DFT results

formula	space group	lab value	theory	calculated VBM–CBM gap [eV]
LiSi2N3	Cmc21	band gap 6.4 eV (powder)	PBE0	7.26